hexagonal LaCl3: calculated and measured properties

### Density
| source | value | notes |
|---|---|---|
| experiment | 3.84 g/cm³ | 298 K |
| experiment | 3.95 g/cm³ | 298 K |
| r2SCAN | 3.788 g/cm³ | calculated |
| PBE | 3.722 g/cm³ | calculated |
| HSE06 | 3.77 g/cm³ | calculated |
| r2SCAN0 | 3.79 g/cm³ | calculated |
| PBEsol | 3.954 g/cm³ | calculated |
| r2SCAN+rVV10 | 3.87 g/cm³ | calculated |

### Lattice constant a
| source | value | notes |
|---|---|---|
| experiment | 7.478 Å | - |
| r2SCAN | 7.531 Å | calculated |
| PBEsol | 7.427 Å | calculated |
| PBE | 7.596 Å | calculated |

### Electronic dielectric constant
| source | value | notes |
|---|---|---|
| experiment | 3.71 | hexagonal, single crystal, along c, IR reststrahlen reflection fit |
| PBEsol | 3.921 | calculated |
| HSE06 | 3.47 | calculated |
| r2SCAN+rVV10 shifted to the HSE06 gap | 3.53 | calculated |
| r2SCAN | 3.55 | calculated |
| r2SCAN and r2SCAN+rVV10 | 3.6 | calculated |
| LDA | 3.952 | calculated |
| r2SCAN+D3(BJ)-ATM | 3.583 | calculated |
| PBE | 3.737 | calculated |

### Debye temperature
| source | value | notes |
|---|---|---|
| experiment | 119 K | calorimetric, from data below 20 K, adiabatic calorimetry |
| experiment | 118.7 K | calorimetric, from low-temperature heat capacity |
| PET-OMAD-S (machine-learned potential) | 208.4 K | calculated |
| PBE | 228.1 K | calculated |
| r2SCAN+rVV10 | 250 K | calculated |
| RPBE | 213.4 K | calculated |
| PBEsol | 246.1 K | calculated |
| r2SCAN | 245 K | calculated |

### Entropy at 300 K
| source | value | notes |
|---|---|---|
| experiment | 32.88 cal/(mol K) | standard entropy, 298.15 K, cryogenic heat-capacity calorimetry |
| experiment | 137.7 J/(mol K) | standard entropy, hexagonal, 298 K |
| PBEsol | 138.3 J/(K mol LaCl3) | calculated |

### Lattice constant c
| source | value | notes |
|---|---|---|
| experiment | 4.38 Å | Y(OH)3 type |
| experiment | 4.364 Å | hexagonal |
| experiment | 4.375 Å | - |
| experiment | 4.36 Å | hexagonal |
| r2SCAN | 4.373 Å | calculated |
| PBEsol | 4.312 Å | calculated |
| PBE | 4.373 Å | calculated |

### Highest zone-center phonon (calculated without LO-TO splitting)
| source | value | notes |
|---|---|---|
| experiment | 217 cm⁻¹ | Raman scattering |
| r2SCAN+rVV10 | 258 cm⁻¹ | calculated |
| PBEsol | 251.6 cm⁻¹ | calculated |
| PET-OMAD-S (machine-learned potential) | 210.9 cm⁻¹ | calculated |
| PET-MAD-S 1.6 (machine-learned potential) | 247.4 cm⁻¹ | calculated |
| PBE | 240.4 cm⁻¹ | calculated |
| revPBE+D3 | 260.7 cm⁻¹ | calculated |

### Melting point
| source | value | notes |
|---|---|---|
| experiment | 855 °C, or 1128 K | - |
| experiment | 862 °C, or 1135 K | hexagonal |
| experiment | 1131 K | drop calorimetry |
| experiment | 870 °C, or 1143 K | - |
| r2SCAN | 882.4 K | calculated |

### Static dielectric constant
| source | value | notes |
|---|---|---|
| experiment | 9.66 | hexagonal, single crystal, along c, 293 K, IR reststrahlen reflection fit |
| experiment | 9.56 | hexagonal, single crystal, along c, 82 K, IR reststrahlen reflection fit |
| experiment | 8.45 | hexagonal, single crystal, in the basal plane, 293 K, IR reststrahlen reflection fit |
| PBE | 10.17 | calculated |
| r2SCAN and r2SCAN+rVV10 | 8.75 | calculated |
| r2SCAN+D3(BJ)-ATM | 8.885 | calculated |
| r2SCAN+rVV10 | 8.7 | calculated |
| PBEsol | 9.125 | calculated |

### Band gap
| source | value | notes |
|---|---|---|
| experiment | 7.0 eV | - |
| experiment | 6.53 eV | optical gap, 10 K, luminescence excitation spectrum |
| r2SCAN | 4.43 eV | calculated |
| r2SCAN+D3(BJ) | 4.44 eV | calculated |
| GW (G0W0 from PBEsol) | 7.12 eV | calculated |
| revPBE | 3.78 eV | calculated |
| PBE | 3.78 eV | calculated |
| revPBE+D3 | 3.81 eV | calculated |
| PBEsol | 4.03 eV | calculated |
| LDA | 3.99 eV | calculated |
| HSE06 | 5.76 eV | calculated |
| GW (G0W0 from PBE) | 7.25 eV | calculated |
| RPBE | 3.50 eV | calculated |
| PBE0 | 6.45 eV | calculated |
| PBE0@PBE | 7.35 eV | calculated |
| DD-r2SCANH with spin-orbit coupling | 7.05 eV | calculated |